Crystal & Symmetry & Case & experiment & Method & Result \\
\hline
FeRuCTe & Pmn2$_1$, No. 31 & 2D form, 2L & - & PBE+D3(BJ) & cleavage energy E$_{cl}$ 0.65 J/m² \\
YThP2 & I41/amd & - & - & PBEsol & atomic volume 23.4 Å³/atom \\
CuAu-ordered GaP$_{0.5}$As$_{0.5}$ & - & - & - & PBEsol & Voigt–Reuss–Hill shear modulus 47.78 GPa; Hill-averaged Young's modulus 118.9 GPa; elastic stiffness coefficient c$_{11}$ 149.9 GPa; elastic stiffness coefficient c$_{12}$ 27.45 GPa; elastic stiffness coefficient c$_{13}$ 55.07 GPa \\
3C-SiC & F-43m, No. 216 & -2% strain applied along the [110] axis & unstrained SiC (F-43m): volume 10.35 Å³/atom (diffraction) & GFN1-xTB (tight binding) & atomic volume 11.1 Å³/atom \\
CoFe$_3$Ta$_2$ & P6$_3$/mmc, No. 194 & - & - & r2SCAN & magnetic moment 1.37 Bohr magnetons per atom \\
UCdBa$_2$O$_6$ & Fm-3m, No. 225 & - & - & r2SCAN & E$_f$ -2.95 eV per atom \\
ThCr2Si2-type Ni$_2$KSe$_2$ & - & - & - & r²SCAN, from the optical spectrum & free-carrier plasma frequency ω$_p$ 2.51 eV \\
ZnTe & R3m, No. 160 & - & ZnTe (F-43m): band gap 2.26 eV (bulk) & HSE06 & calculated E$_g$ (direct) 2.25 eV \\